We ran r²SCAN on Y2RuPt in No. 123 and found that its density of states at the Fermi energy including spin-orbit interaction is 0.34 per eV per atom and its cohesive energy with SOC is 5.66 eV atom⁻¹.

We ran r²SCAN+rVV10 on AgAu2GaTe4 in No. 121 and found that its unscreened free-carrier plasma energy ħω_p is 3.53 eV, its minimum unscreened ħω_p over polarizations is 3.30 eV, its lowest plasmon excitation energy is 1.80 eV, its width of the transparent region above the plasmon frequency is 0.00 eV, its total solar absorptance of an opaque surface is 57 % and its T_vis of a 10 nm film is 70 %.

When BaZnOSe in No. 63 is calculated with r²SCAN shifted to the HSE06 gap, the na(589 nm) is 2.44, the refractive index along the b axis at 589 nm is 2.31 and the refractive index n in the crystallographic c direction at λ = 589 nm is 2.22.

We ran r²SCAN+U on ZnScCrO4 in No. 74 and found that its E_above_hull is 35 meV atom⁻¹ and its density is 4.86 g/cm^3.

When Bi2Te7Cl8 in No. 2 is calculated with r²SCAN+rVV10 shifted to the HSE06 gap, the n∞ is 2.91, the high-frequency relative permittivity is 8.44, the refractive index at 589 nm is 3.66, the long-wavelength refractive-index anisotropy is 0.665, the birefringence Δn at 589 nm is 1.582 and the direct-transition absorption onset at α = 1 × 10⁴ cm⁻¹ is 1.08 eV.

We ran r²SCAN on La2Ni3Al5 in No. 72 and found that its plasma frequency ωp is 2.36 eV, its rms band velocity at the Fermi level is 3.26 ×10⁵ m/s, its resistivity–mean free path product (ρλ) is 31.4 ×10⁻¹⁶ Ω m², its smallest principal plasma frequency is 1.76 eV, its maximum plasma frequency is 2.97 eV and its resistivity × MFP along the best axis is 21.1 ×10⁻¹⁶ Ω m².

When the (0001) hexagonal molybdenum ditelluride surface (outermost layer Te, subsurface Mo, from the bulk band edges) is calculated with HSE06, the surface electron affinity (EA) is 3.9 eV. Measurements on MoTe2 (P63/mmc) find a surface electron affinity of 4.14 eV (film, 5.6 nm, UPS valence edge combined with the Tauc gap).

We ran HSE12 on SrNiAuCd in No. 160 and found that its V/N is 24 Å³/atom.

We ran r²SCAN on Y2Pt3CuSi4 in No. 115 and found that its R at λ = 450 nm is 38 %, its R at λ = 550 nm is 40 %, its R at λ = 633 nm is 53 % and its R at λ = 650 nm is 55 %.

When MgHgPb2As3P in No. 1 is calculated with PBEsol, the Hill-averaged shear modulus GH is 18.62 GPa, the isotropic Young's modulus in the Voigt–Reuss–Hill (VRH) scheme is 49.53 GPa, the Poisson's ratio (Voigt–Reuss–Hill average) is 0.330, the polycrystalline longitudinal elastic wave velocity vl is 3.357 km/s, the shear sound speed (polycrystalline) is 1.690 km/s and the elastic-constant Debye temperature TD is 184.7 K.

When YCd4O(BO3)3 in No. 8 is calculated with SCAN, the V/N is 12 Å³/atom. When it is measured, the volume is 11.94 Å³/atom (293 K, diffraction).

We ran r²SCAN on BaPt2S3 in No. 92 (T = 300 K) and found that its κph is 1.5 W/mK, its lattice contribution to thermal conductivity in the isotopically pure limit is 1.5 W/mK, its lattice thermal conductivity including grain-boundary scattering (100 nm grains) is 1.2 W/mK, its lattice contribution to the thermal diffusivity is 0.94 mm²/s, its isochoric volumetric heat capacity is 1.56 MJ/(m³ K) and its heat-capacity-weighted anharmonic phonon linewidth as a percentage of frequency is 3.0.